Calculated properties

1. CsBrF (P4/mmm, no. 123): rev-vdW-DF2 atomic volume 29.4 Å^3/atom
2. RbPtTl4Se2 (P4/mmm): PBEsol atomic volume 29.5 Å^3/atom
3. CsLiMnP2 (I-4m2): PBE atomic volume 23.9 Å^3/atom
4. Bi$_{2}$O$_{3}$ (Pnma, no. 62): r2SCAN+rVV10 atomic volume 16.6 Å^3/atom; vs lab value: Bi2O3 (P-421c): volume 16.88 Å³/atom (diffraction)
5. In$_{3}$P$_{2}$Sb (Imm2, no. 44): PET-OMat-S (machine-learned potential) atomic volume 29.5 Å^3/atom
6. MnFeAs (Pnma, no. 62): PBE atomic volume 13.0 Å^3/atom; vs lab value: MnFeAs (P4/nmm): volume 14.00 Å³/atom (diffraction)
7. RbLa$_{2}$CuTeSe$_{3}$ (Cmcm, no. 63): r2SCAN atomic volume 31.4 Å^3/atom
8. La$_{6}$LuY$_{2}$Ir (Cmcm, no. 63): r2SCAN atomic volume 34.3 Å^3/atom
9. rock-salt VN (Fm-3m): r2SCAN atomic volume 8.9 Å^3/atom; vs lab value: volume 8.79 Å³/atom (diffraction)
10. LiCa$_{3}$SnSb (Pmc2$_{1}$, no. 26): r2SCAN atomic volume 28.6 Å^3/atom
11. CdSeO3 (R-3c): MACE-MPA-0 (machine-learned potential) atomic volume 15.2 Å^3/atom; vs lab value: CdSeO3 (Pnma): volume 13.43 Å³/atom (298 K, diffraction)
12. MgZn2Se3 (I-4m2): PET-OMat-S (machine-learned potential) atomic volume 24.7 Å^3/atom